- Al3 Pd2 Pt1 Zr3 (P31m), copper dopant on a palladium site, 1-in-6 replacement: r2SCAN cell parameter a 6.751 angstrom, lattice parameter c 4.010 angstrom, average bond length at the dopant site (9 nearest neighbors) 2.740 angstrom, lattice volume change on a per-atom basis -0.782 %
- Zr2TiGeO8 (I-4): r2SCAN cell parameter a 4.920 angstrom, lattice parameter c 10.52 angstrom
- As6 Ba3 Ir3 Ni1 Ru2 (F222), +1.2% biaxial strain parallel to (100): r2SCAN cell parameter a 5.772 angstrom, b lattice parameter 12.91 angstrom, lattice parameter c 17.46 angstrom, crystallographic density D_x 8.672 g/cm³, ⟨d_NN⟩ 2.633 angstrom, minimum distance from Ir to its nearest neighbors 2.427 angstrom
- In1 Mn1 Rh2 (P4/mmm): r2SCAN cell parameter a 3.130 angstrom, lattice parameter c 6.226 angstrom, crystallographic density D_x 10.22 g/cm³, ⟨d_NN⟩ 2.686 angstrom, minimum distance from In to its nearest neighbors 2.747 angstrom, distance from indium to the furthest atom in its first coordination sphere 3.130 angstrom
- Cd2 P1 Pb1 Sb3 Sn1 (P1): PBEsol cell parameter a 6.348 angstrom, b lattice parameter 6.422 angstrom, lattice parameter c 7.752 angstrom, crystallographic density D_x 6.065 g/cm³, ⟨d_NN⟩ 2.651 angstrom
- rutile SnO2 (P42/mnm): r2SCAN0 cell parameter a 4.720 angstrom, lattice parameter c 3.172 angstrom [expt.: a = 4.761, c = 3.201 Å (tetragonal, polycrystal, minority phase in sintered SnTe pellet, powder XRD Rietveld)]
- Na1 O3 Os1 (Pnma): SCAN cell parameter a 5.354 angstrom, b lattice parameter 7.530 angstrom, lattice parameter c 5.289 angstrom [expt.: a = 5.383, b = 7.576, c = 5.324 Å (powder, X-ray diffraction at ambient conditions, on the paper's own axes)]
- Ca1 Pd3 Si2 (Imm2), germanium dopant on a silicon site (site 2 of 2), 1-in-12 replacement: PBEsol cell parameter a 7.148 angstrom, b lattice parameter 9.828 angstrom, lattice parameter c 5.654 angstrom, average bond length at the dopant site (7 nearest neighbors) 2.602 angstrom, lattice volume change on a per-atom basis 0.587 %
- B1 Fe1 O4 Pb1 (Pnma): HSE06 cell parameter a 7.299 angstrom, b lattice parameter 5.995 angstrom, lattice parameter c 8.215 angstrom [expt.: a = 6.984, b = 5.974, c = 8.345 Å (diffraction, on the paper's own axes)]
- Cd5 S4 Se1 (R3m), at a pressure of 8 GPa: HSE06 cell parameter a 4.046 angstrom, lattice parameter c 49.63 angstrom, crystallographic density D_x 5.447 g/cm³, ⟨d_NN⟩ 2.468 angstrom, minimum distance from S to its nearest neighbors 2.451 angstrom, distance from sulfur to the furthest atom in its first coordination sphere 2.466 angstrom
- Ca6 Ni3 Pd2 Rh1 (Immm): r2SCAN (remark: doubtful: the k-mesh, or the interpolation on it, may be too coarse) cell parameter a 4.873 angstrom, b lattice parameter 6.840 angstrom, lattice parameter c 14.59 angstrom
- Ca2 In1 La1 S4 (P2/m), -2.4% biaxial strain parallel to (001): r2SCAN cell parameter a 6.960 angstrom, b lattice parameter 4.060 angstrom, lattice parameter c 7.438 angstrom, crystallographic density D_x 3.841 g/cm³, ⟨d_NN⟩ 2.858 angstrom, minimum distance from In to its nearest neighbors 3.010 angstrom
- YAP (YAlO3): r2SCAN+rVV10 cell parameter a 5.310 angstrom, b lattice parameter 7.362 angstrom, lattice parameter c 5.171 angstrom [expt.: a = 3.68 Å (perovskite, cubic or pseudocubic cell, on the paper's own axes)]
- antifluorite Na2O: MS2 cell parameter a 5.491 angstrom [expt.: a = 5.561 Å (antifluorite)]
- Pt3 Ti5 (P-4m2), gold dopant on a platinum site (12-fold site), 1-in-12 replacement: r2SCAN cell parameter a 4.969 angstrom, lattice parameter c 5.072 angstrom, average bond length at the dopant site (12 nearest neighbors) 2.829 angstrom, lattice volume change on a per-atom basis 0.479 %
- ScSI (Pmmn): vdW-DF3-opt2 cell parameter a 3.881 angstrom, b lattice parameter 5.062 angstrom, lattice parameter c 8.810 angstrom